LaZr2N3 (space group P-3m1)
functional: r2SCAN
K$_0$: 205 GPa

GeSi$_2$As$_3$ (space group Cmc2$_1$)
functional: r2SCAN+rVV10
K$_0$: 37 GPa

Ag$_3$P$_2$O$_8$ (space group P-1)
functional: r2SCAN
K$_0$: 65 GPa

Bi$_2$InPd$_7$ (space group I4/mmm)
functional: r2SCAN
K$_0$: 126 GPa

Ba3Au2Zn2As4 (space group P-3m1)
functional: r2SCAN+rVV10
K$_0$: 60 GPa

InIr$_2$Y$_2$ (space group Immm)
functional: r2SCAN
K$_0$: 120 GPa

Pd$_{12}$W (space group Im-3)
functional: EAM (force field)
K$_0$: 182 GPa

Sc2Hf2C2NCl2 (space group P-3m1)
functional: r2SCAN
K$_0$: 61 GPa

Zn$_2$Pt$_2$NiCoTi$_2$ (space group P-4m2)
functional: r2SCAN
K$_0$: 187 GPa

BiFeO3 (space group Cc)
functional: r2SCAN+U
K$_0$: 78 GPa
measured: BiFeO3 (R3c): bulk modulus 100 GPa (powder, synchrotron XRD in a diamond anvil cell at room temperature)

TiMg$_6$O$_8$ (space group Fm-3m)
functional: PBEsol
K$_0$: 140 GPa

InScTe$_2$ (space group R-3m)
functional: r2SCAN+rVV10
K$_0$: 37 GPa

Al$_3$In$_3$P$_2$As$_4$ (space group P3m1)
functional: MACE-MPA-0 (machine-learned potential)
K$_0$: 68 GPa

La3AgN3 (space group P4/mmm)
functional: r2SCAN
K$_0$: 117 GPa

Sc$_2$SbS (space group Pnma)
functional: r2SCAN
K$_0$: 83 GPa

Ir$_2$RuW$_3$ (space group P4/mmm)
functional: r2SCAN
K$_0$: 349 GPa

MgTi4N2S (space group P-6m2)
functional: r2SCAN
K$_0$: 135 GPa

Cd$_3$Mg$_2$SeTe$_4$ (space group Cm)
functional: PET-MAD-S 1.6 (machine-learned potential)
K$_0$: 39 GPa

In$_3$Ir$_2$NiMg$_3$ (space group P-62m)
functional: r2SCAN
K$_0$: 110 GPa

InCuPdTa (space group F-43m)
functional: vdW-DF-cx
K$_0$: 179 GPa

Sn$_2$Sb$_2$Te$_5$ (space group P-3m1)
functional: r2SCAN+rVV10
K$_0$: 31 GPa

RuNb$_2$Zr$_2$ (space group I4/mmm)
functional: r2SCAN
K$_0$: 154 GPa

benitoite-type TiBaSi$_3$O$_9$
functional: revTPSS
K$_0$: 112 GPa
measured: bulk modulus 117.9 GPa (benitoite, low-pressure hexagonal, single crystal, single-crystal X-ray diffraction compression)

Ga$_3$CuTi$_5$ (space group P6$_3$/mcm)
functional: PBEsol
K$_0$: 131 GPa

Nb$_2$BaO$_6$ (space group P-31m)
functional: r2SCAN
K$_0$: 94 GPa

MnCeK$_2$O$_4$ (space group P2/m)
functional: r2SCAN+U
K$_0$: 84 GPa

beta-GaTe
functional: r2SCAN+D4
K$_0$: 25 GPa
measured: GaTe (C2/m): bulk modulus 36.1 GPa (high-pressure diffraction)

In$_2$SeI$_4$ (space group I4/mmm)
functional: PET-OMAD-S (machine-learned potential)
K$_0$: 16 GPa

In$_3$TlS$_5$ (space group C2/m)
functional: r2SCAN
K$_0$: 38 GPa

Ga$_3$Ho (space group P6$_3$/mmc)
functional: r2SCAN+rVV10
K$_0$: 82 GPa

Sr2SeS (space group R-3m)
functional: r2SCAN+rVV10
K$_0$: 50 GPa

NdB$_6$ (space group Pm-3m)
functional: AM05
K$_0$: 180 GPa
measured: bulk modulus 205 GPa (200 K, from elastic constants)